At the DFT-r2SCAN level, C2NNb2Sc [I4/mmm] shows a B_0 of 270 GPa.

According to DFT-r2SCAN, Al4Pd5Ti [P4/mmm] has a B_0 of 169 GPa.

At the DFT-PBEsol level, Fe7Mn [Fm-3m] (remark: doubtful) shows a B_0 of 233 GPa.

According to DFT-r2SCAN, X2-Lu2SiO5 [C2/c] has a B_0 of 110 GPa. Experimentally, it has a bulk modulus of 113 GPa (polycrystal, 295 K, impulse excitation).

According to r2SCAN+rVV10, C10H11NO2 [P-1] has a B_0 of 15 GPa.

According to DFT-r2SCAN, Ir2MnW [P4/mmm] has a B_0 of 282 GPa.

At the r2SCAN+rVV10 level, Ba2O3Pd [Immm] shows a B_0 of 101 GPa.

According to DFT-r2SCAN, CuAlSe2 [R3m] has a B_0 of 63 GPa. When CuAlSe2 (chalcopyrite, I-42d) is measured, the bulk modulus is 84 GPa.

At the DFT-PBEsol level, AlO6RhSr2 [Fm-3m] shows a B_0 of 179 GPa.

At the DFT-r2SCAN level, As2BaGa2O7 [R32] shows a B_0 of 66 GPa.

According to PET-OMAD-S (machine-learned potential), La2GeSi [Amm2] has a B_0 of 67 GPa.

According to DFT-r2SCAN, N6TiW3 [P63/mcm] has a B_0 of 239 GPa.